According to r²SCAN, LaSmSiO5 (P212121) (remark: 4f moments left out) has a magnetic moment of 0.00 μB per atom.

At the PET-OMat-S (machine-learned potential) level, GaBP2 (R3m, no. 160) (same cell size and shape as GaBAs2) shows a bulk modulus of 49 GPa.

At the r²SCAN+rVV10 level, AuAsAt (P-1, no. 2) shows an electron mass (at 17° from [1−1−1]) of 0.19 m_e, an electron mass (at 28° from a) of 0.77 m_e and an electron mass (at 25° from the normal to the ac plane) of 1.9 m_e.

At the r²SCAN + spin-orbit coupling level, Ag2HgGeTe3S (Cm, no. 8) (remark: The undoped crystal's own electrons and holes change the coefficient by 10 μV/K or more up to 10¹⁹ per cm³ at 600 K and up to 10²⁰ at 900 K, and the second set's often at heavier doping and lower temperature too. Those values, of which some even have their sign reversed, hang on the gap, and on giving electrons and holes the same relaxation time. r2SCAN usually makes a gap too narrow. HSE06 gives these bands a gap of 0.62 eV) shows a undoped Seebeck coefficient (third, 300 K) of -374 μV/K, a undoped Seebeck coefficient (third, 600 K) of -215 μV/K and a undoped Seebeck coefficient (third, 900 K) of -67 μV/K.

According to r²SCAN, KCN (Cc, no. 9) has an elastic constant (C46) of 4.8 GPa.

At the r²SCAN level, ordered Hf0.5Ti0.5N (P4/mmm, no. 123) shows a mean linear thermal expansion (1000 K) of 8.9 ppm/K and a mean linear thermal expansion (1300 K) of 9.0 ppm/K.

At the r²SCAN+rVV10 level, Ru2Mo2Si3Ge (P4mm) shows a density of states within about 0.2 eV of the Fermi level of 0.598 states/eV per atom.

At the r²SCAN+rVV10 level, the (310) MgCd2Se2S surface (Cmc2_1, no. 36) (outermost layer CdSe, subsurface MgCdSeS) shows a filled surface states above valence top of 0.19 eV and a tensile surface stress averaged over directions of 0.0 N/m.

According to r²SCAN, BaCu4Ga4 (I4/m, no. 87) has a colour CIELAB (L*) of 84, a colour CIELAB (a*) of -2, a colour CIELAB (b*) of 2 and a colour CIELAB (C*) of 3.

According to r²SCAN, AlN (Fm-3m, no. 225) has a static dielectric constant of 17.9. As measured, AlN (phase not stated) has a static permittivity of 9 (gate dielectric).

At the r²SCAN level, a self-trapped hole polaron in ordered Hg0.5Zn0.5S (Cm, no. 8) (remark: no self-trapped carrier was found) shows a trapping energy of 0.00 eV.

At the HSE level, Ga2Te5 (C2/m, no. 12) shows a theoretical least direct gap of 1.22 eV, a theoretical band gap with spin-orbit coupling of 0.79 eV and a theoretical least direct gap with spin-orbit coupling of 1.07 eV. As measured, Ga2Te5 (I4/m) has a smallest direct gap of 1.36 eV (film, optical absorption corrected for scattering).

At the r²SCAN with HSE06 band edges level, a sodium dopant on a gallium site in monoclinic Ga2O3 (on the 4i (0.34, 0, 0.19) site) (remark: further charges may be stable) shows a unpaired electrons (charge -1) of 1 and a unpaired electrons (charge -2) of 0.00.

According to r²SCAN, YZr2Zn3 (P4/mmm, no. 123) has a mean Bader charge (Y) of 1.42 e, a mean Bader charge (Zr) of 1.09 e and a mean Bader charge (Zn) of -1.20 e.

According to r²SCAN+rVV10, the (100) BaLa2Te4 surface (Cmcm, no. 63) (outermost layer BaLa2Te4, subsurface BaLa2Te4, from the bulk band edges) has a surface ionization energy of 5.35 eV.

According to r²SCAN+rVV10, Mg2MnSe3 (Imm2, no. 44) (calculated at 300 K) has a lattice thermal conductivity within one 100 nm grain (a) of 7.3 W/(m K), a lattice thermal conductivity within one 100 nm grain (b) of 6.0 W/(m K) and a lattice thermal conductivity within one 100 nm grain (c) of 6.2 W/(m K).

According to r²SCAN, recoil-free γ-ray resonance absorption by antimony-121 in Eu2AlSbO7 (Imma, no. 74) has an isomer shift against InSb (Sb) of 8.04 mm/s, a quadrupole coupling (Sb) of -5.49 mm/s, a field gradient Vzz (Sb) of 12.5 ×10²¹ V/m² and a field gradient's asymmetry (Sb) of 0.21.

At the r²SCAN's bands fitted to HSE06's (with spin-orbit coupling) level, In2GaAlSiTe4 (P1, no. 1) shows a band gap of the bands used, in HSE06 with spin-orbit coupling of 1.71 eV.

According to r²SCAN, Pt2HfAl (P6_3/mmc, no. 194) has a mean Bader charge (Pt) of -2.00 e, a mean Bader charge (Hf) of 1.96 e and a mean Bader charge (Al) of 2.04 e.

According to optB88-vdW, Cd2HgTe3 (Cc) (remark: doubtful: the gap is so narrow that the bands may be crossed or inverted) has a theoretical smallest direct gap of 0.104 eV.

At the SG4 level, LiLuPdSn (F-43m, no. 216) shows a hole mass (harmonic mean over directions) of 0.232 m_e, a shear modulus (Hill average) of 55.87 GPa, a Young's modulus (Hill average) of 140.6 GPa, an elastic constant C11 of 141.4 GPa and an elastic constant C12 of 74.50 GPa.

According to r²SCAN + spin-orbit coupling, holes in Y2ZnO4 (C2/m) has a Seebeck coefficient at 600 K (doping 1e+18 per cm³) of 691 μV/K, a Seebeck coefficient at 600 K (doping 1e+19 per cm³) of 493 μV/K, a Seebeck coefficient at 600 K (doping 1e+20 per cm³) of 298 μV/K and a Seebeck coefficient at 600 K (doping 1e+21 per cm³) of 126 μV/K.

According to G₀W₀@HSE06, tetradymite-type Sb2Te2Se (R-3m, no. 166) (start: HSE06) has a least direct gap by G0W0 from HSE06 of 0.44 eV and an excess of the least direct gap over the band gap by G0W0 from HSE06 of 0.00 eV. As measured, it has a band gap of 0.34 eV (296 K, optical transmission).

According to r²SCAN, the (111) CsCl-type ScIr surface (outermost layer half a layer of Ir, subsurface Sc) has a work function of 3.79 eV.